Computed values

LiAgPdCl6 in P312, #149 by r2SCAN → calculated band gap 0.3 eV
NaScS2 in R-3m, #166 by HSE06 → calculated band gap 2.7 eV
LiLu5Ti2O12 in P-1, #2 by r2SCANh → calculated band gap 4.7 eV
half-Heusler YNiSb, +2.4% biaxial strain in the (001) plane by HSEsol → calculated band gap 0.3 eV
MgSn2O5 in Cm, #8 by r2SCAN+rVV10 → calculated band gap 2.6 eV
A15 V3Au in Pm-3n by revPBE → calculated band gap 0.0 eV [measured: band gap 0 eV (A15, a metal, no gap)]
Zn4SnGeSi2N8 in P1 by HSE06@PBE → calculated band gap 3.3 eV
CuAlSi2P4 in I-42m, #121 by HSE06 → calculated band gap 1.2 eV
CsPaO3 in Pm-3m by HSE06 → calculated band gap 4.8 eV
Al3P2N in Imm2, #44 by HSE06@PBE → calculated band gap 1.1 eV
hexagonal La2O3, -2% uniaxial strain along [0001] by HSE06@PBE → calculated band gap 5.7 eV [measured: unstrained La2O3 (P-3m1): band gap 6.0 eV]
Th3Al3Si in Imm2 by r2SCAN → calculated band gap 0.0 eV
Au2PdSn in P-6m2, #187 by PBEsol → calculated band gap 0.0 eV
YCuW2O8 in P-1 by r2SCAN+rVV10 → calculated band gap 1.2 eV
RbNaSiO3 in P2_1, #4 by HSE06 → calculated band gap 5.9 eV
NaNbTeS in P2_1/m, #11 by HSE06 → calculated band gap 0.0 eV
Hg2CdF4 in R-3m, #166 by PBE → calculated band gap 1.3 eV
AlNbC2 in P-6m2, #187 by PBEsol+SOC → calculated band gap 0.0 eV
Li7TaO6 in R3, #146, +0.5% biaxial strain in the (0001) plane by PBEsol → calculated band gap 4.3 eV
PbGe4STe4 in R3m by LDA → calculated band gap 0.7 eV
Ag2BaSnS4 in I222, #23 by HSE06 → calculated band gap 1.4 eV [measured: band gap 1.77 eV (powder, UV-Vis-NIR diffuse reflectance)]
ZB InP, -2% biaxial strain in the (110) plane by PBE0@PBE → calculated band gap 2.0 eV [measured: unstrained InP (sphalerite, F-43m): band gap 1.35 eV (at Γ)]
Cd2PbP2 in P-3m1, #164 by HSE06 → calculated band gap 0.4 eV
PbSnSTe(11-20) surface in R3m, #160, 6.6 Å film by PW91 → calculated band gap 0.5 eV